Crystal; Symmetry; Case; expt.; Theory; Remark; Result
Ga₂Ni₃W; P4/mmm; -; -; SevenNet-0 (machine-learned potential); doubtful: it relaxed to a cell whose proportions differ from the given one's by over 8%; lowest optical phonon at the zone centre (negative if imaginary) 90.73 cm⁻¹
KORb; F-43m; -; -; r2SCAN; -; lowest optical phonon at the zone centre (negative if imaginary) 131.3 cm⁻¹
Ga₃MoNbTi₃; P4mm; -; -; SevenNet-l3i5 (machine-learned potential); doubtful: it relaxed to a cell whose proportions differ from the given one's by over 8%; lowest optical phonon at the zone centre (negative if imaginary) 99.84 cm⁻¹
Rh₂Ru₄TaW; P4/mmm; -; -; PBEsol; -; "lowest optical phonon at the zone centre (negative if imaginary) 122.0 cm⁻¹; resistivity from phonons at 300 K (in the basal plane) 12.88 μΩ cm; resistivity from phonons at 300 K (along c) 11.62 μΩ cm; electron-phonon coupling constant λ 0.456; electrons' mean free path at 300 K 7.772 nm"
Mg2LaZn2; I4/mmm; -1% biaxial strain in the (110) plane; -; PBEsol; -; lowest optical phonon at the zone centre (negative if imaginary) 94.48 cm⁻¹
Co₂PtTi; P4/mmm; -; -; r2SCAN; doubtful; lowest optical phonon at the zone centre (negative if imaginary) 141.4 cm⁻¹
alpha-molybdenum(IV) telluride; -; -2% (0001) biaxial strain; unstrained MoTe2 (P63/mmc): thermal conductivity = 19 W/(m K) (single crystal, in the basal plane, 300 K, beam-offset TDTR), thermal conductivity = 2.5 W/(m K) (single crystal, along c, 300 K, TDTR); rev-vdW-DF2; -; "lowest optical phonon at the zone centre (negative if imaginary) 25.20 cm⁻¹; mean lattice thermal conductivity at 300 K 16.45 W/(m K); lattice thermal conductivity across the c axis at 300 K 23.34 W/(m K); lattice thermal conductivity along the c axis at 300 K 2.668 W/(m K); mean lattice thermal conductivity at 300 K with a single isotope of each element 17.48 W/(m K)"
LiMg₂Ni; P4/mmm; -; -; LDA; -; lowest optical phonon at the zone centre (negative if imaginary) 86.65 cm⁻¹
Al₃CuIr; I4mm; -; -; MACE-MPA-0 (machine-learned potential); -; lowest optical phonon at the zone centre (negative if imaginary) 75.86 cm⁻¹
MoTa₃W₄; Cmmm; -; -; PBEsol; -; "lowest optical phonon at the zone centre (negative if imaginary) 137.6 cm⁻¹; electron-phonon coupling constant λ 0.201; electrons' mean free path at 300 K 21.79 nm"
Hg₇S₃Te₄; Imm2; -; -; PBEsol; -; lowest optical phonon at the zone centre (negative if imaginary) 15.04 cm⁻¹
AlAsB₃N₃; Pm; -; -; SevenNet-l3i5 (machine-learned potential); -; lowest optical phonon at the zone centre (negative if imaginary) 98.44 cm⁻¹